Compound	Space group	Case	experiment	Functional	Remark	Result
MnP-type IrSi	Pnma	neutral Si vacancy, Si-rich	-	DFT-r2SCAN	-	formation energy before relaxation 4.04 eV; change in net magnetic moment 0.0 Bohr magnetons
lithium monoarsenide (LiAs)	No. 14	-	-	HSE06 + SOC	-	thermoelectric power of the undoped crystal at 900 K with density-of-states scattering 146 μV/K
Ni₈P	No. 139	-	-	DFT-r2SCAN	-	intraband plasma frequency 4.56 eV; rms electron group velocity at EF 3.16 ×10⁵ m/s; ρλ 8.47 ×10⁻¹⁶ Ω m²; minimum plasma energy ħω_p 4.50 eV; maximum plasma frequency 4.67 eV; product of resistivity and electron mean free path along the most favourable axis 7.77 ×10⁻¹⁶ Ω m²
Fr₃UCl₆	No. 14	-	-	r²SCAN+U	-	Js 0.083 T
TlSnBr₂F	No. 11	-	-	DFT-HSE06	-	theoretical lowest direct bandgap 3.44 eV; theoretical fundamental gap including spin–orbit effects 3.13 eV; theoretical smallest direct gap including spin–orbit coupling (SOC) 3.32 eV
α-LiAlO2	R-3m	-	-	GW (G0W0 from r²SCAN)	-	theoretical lowest direct bandgap 10.21 eV; quasiparticle weight at the valence band maximum 0.82; Z_CBM 0.86
Mg₆Co₂In	No. 71	-	-	DFT-r2SCAN	-	density of states at the Fermi level 0.39 per eV per atom
CsNa₂LaBr₆	No. 146	-	-	PET-OMat-S (machine-learned potential)	-	mean atomic volume 38 Å3/atom
KCe₂Cl₄F₃	No. 65	-	-	r²SCAN+U	-	energy above the convex hull 60 meV/atom; density ρ 3.27 g/cm3
Ba₂NdBiO₆	No. 12	-	-	DFT-HSE06	4f levels left out	theoretical lowest direct bandgap 3.65 eV; theoretical fundamental gap including spin–orbit effects 3.53 eV; theoretical smallest direct gap including spin–orbit coupling (SOC) 3.67 eV
B20 RuGe	P213	-1% uniaxial strain along [110]	unstrained RuGe (B20 cubic, P213): band gap = 0.15 eV (ceramic, electrical resistivity)	DFT-HSE06	-	theoretical Eg 0.6 eV
cobalt arsenic sulfide (CoAsS)	No. 198	-	-	DFT-HSE06	-	theoretical lowest direct bandgap 2.09 eV
monolayer BiOCl on PdTe2	-	-	-	r²SCAN+rVV10 with HSE06 band edges	this method failed a lab check: a barrier's change between two contacts, against spectra	hole Schottky barrier 3.42 eV
SrCuInS₃	No. 63	-	-	AK13	-	orientationally averaged effective hole mass (harmonic average) 2.481 m₀
Y₇Pd₂S₂	-	(010) film, thickness: approx. 15 Å, indexing: ordered cell, substitution: La for outermost Y	-	DFT-HSE06	-	electron work function 3.3 eV
K₃Li(SeO₃)₂	No. 164	-	-	DFT-HSE06	-	theoretical lowest direct bandgap 5.61 eV; theoretical fundamental gap including spin–orbit effects 5.50 eV
TiPdB	No. 164	-	-	HISS	-	theoretical Eg 0.0 eV
hexagonal Co2Ge	P63/mmc	-	-	DFT-r2SCAN	-	Fermi-level DOS projected onto Co 3d orbitals (per eV per Co atom) 0.80; Fermi-level DOS projected onto Ge 4s orbitals (per eV per Ge atom) 0.025; Fermi-level DOS projected onto Ge 4p orbitals (per eV per Ge atom) 0.14
Ra₂HgO₂Br₂	No. 12	-	-	DFT-HSE06	-	theoretical lowest direct bandgap 4.89 eV; theoretical fundamental gap including spin–orbit effects 4.47 eV; theoretical smallest direct gap including spin–orbit coupling (SOC) 4.76 eV
Y₂TeS₂	No. 71	holes	-	r²SCAN + SOC	-	S (900 K, doping 1e+18 cm⁻³) 750 μV/K; S (900 K, doping 1e+19 cm⁻³) 552 μV/K; S (900 K, doping 1e+20 cm⁻³) 356 μV/K; S (900 K, doping 1e+21 cm⁻³) 174 μV/K
MnPtF₆	No. 148	(101̄1)-oriented surface, a half layer of Mn termination above F, from the bulk band edges	-	DFT-HSE06	-	surface ionisation energy 8.8 eV
ZnPtAsO₆	No. 163	-	-	DFT-r2SCAN	-	size of the spin moment per platinum atom with spin-orbit interaction included 0.19 Bohr magnetons; total ms (with SOC) 0.85 μB per formula unit
Rh₄Co	No. 12	-	-	PBEsol+DMFT	-	long-time d-shell moment in the paramagnet (maximum over sites) 0.941 Bohr magnetons; largest instantaneous d-electron local moment 1.738 Bohr magnetons; quasiparticle mass enhancement 1.673
Co₂Ga₃	No. 164	neutral interstitial Co (Coᵢ), gallium-rich, 30 atoms/cell	-	DFT-HSE06	doubtful: it includes the strain energy of another functional's geometry	ΔEf -0.9 eV
FrPu₂Cl₆	No. 12	-	-	r²SCAN+U	-	francium electric field gradient (Vzz) -4.09 ×10²¹ V/m²; francium electric field gradient (EFG) asymmetry parameter 0.96
6R-CaSi2	R-3m	electrons	-	HSE06 + SOC	-	S (300 K, doping 1e+18 cm⁻³) -11 μV/K; S (300 K, doping 1e+19 cm⁻³) -11 μV/K; S (300 K, doping 1e+20 cm⁻³) -10 μV/K
WTiO4	P21212	(100) surface, 9.3 Å film	-	SevenNet-l3i5 (machine-learned potential)	-	γ_surf 1.2 J m-2
hafnium pentatelluride (HfTe₅)	No. 8	-	-	r²SCAN+rVV10 and r²SCAN	-	strongest infrared line wavenumber 29 cm-1; infrared intensity IIR of the strongest IR-active phonon 428 km/mol; IR intensity summed over all modes 1909 km/mol; highest polar LO phonon frequency 187 cm-1
Cu₂Fe₃Sn(PO₄)₆	No. 1	119Sn Mössbauer spectrum	-	DFT-r2SCAN	-	isomer shift (IS) at the Sn site relative to CaSnO₃ or SnO₂ -0.22 mm/s; Mössbauer quadrupole splitting of tin -0.26 mm/s; tin electric field gradient (Vzz) 2.79 ×10²¹ V/m²; tin electric field gradient (EFG) asymmetry parameter 0.90
TlVSbCl₆	No. 149	-	-	r²SCAN+U+rVV10	-	me* 1.50 m₀
Co₂SnAs	No. 14	-	-	DFT-r2SCAN	-	ρλ along the worst axis 668 ×10⁻¹⁶ Ω m²
MgScNO	No. 57	under 6 GPa	-	LAK	doubtful	orientationally averaged effective hole mass (harmonic average) 0.526 m₀